{"formula": "CsAlBr4 (Pnma, 24 atoms per cell, 293 K, diffraction)", "source": "measured", "volume of the unit cell": "913.2 Å³, or 38.05 Å³ per atom"}
{"formula": "HoInAu2 (Heusler type, Fm-3m, Z = 4, 298 K, cubic cell doubled relative to CsCl cell)", "source": "measured", "volume of the unit cell": "324.2 Å³, or 20.27 Å³ per atom"}
{"formula": "Li2B4O7 (diomignite, I41cd, Z = 8, synthetic)", "source": "measured", "volume of the unit cell": "924.6 Å³, or 8.89 Å³ per atom"}
{"formula": "HoBRh3 (Pm-3m, Z = 1, diffraction)", "source": "measured", "volume of the unit cell": "71.53 Å³, or 14.31 Å³ per atom"}
{"formula": "PrFe4Sb12 (filled skutterudite, Im-3, Z = 2)", "source": "measured", "volume of the unit cell": "762.3 Å³, or 22.42 Å³ per atom"}
{"formula": "CdSb2O6 (PbSb2O6 type, P-31m, Z = 1)", "source": "measured", "volume of the unit cell": "114.1 Å³, or 12.68 Å³ per atom"}
{"formula": "CdSb (Pbca, Z = 8, diffraction)", "source": "measured", "volume of the unit cell": "455.3 Å³, or 28.46 Å³ per atom"}
{"formula": "K2FeF5 (Pbam, Z = 8, diffraction)", "source": "measured", "volume of the unit cell": "969.5 Å³, or 15.15 Å³ per atom"}
{"formula": "Pu (ε, Im-3m, 2 atoms per cell, high-temperature phase)", "source": "measured", "volume of the unit cell": "48.02 Å³, or 24.01 Å³ per atom"}
{"formula": "ZnH8C6N4Cl2 (P212121, 84 atoms per cell, 293 K, diffraction)", "source": "measured", "volume of the unit cell": "1097 Å³, or 13.06 Å³ per atom"}
{"formula": "SnMoO4 (P213, Z = 4, powder XRD)", "source": "measured", "volume of the unit cell": "383.1 Å³, or 15.96 Å³ per atom"}
{"formula": "Ho3Al2Ni6 (Im-3m, 44 atoms per cell, diffraction)", "source": "measured", "volume of the unit cell": "702.1 Å³, or 15.96 Å³ per atom"}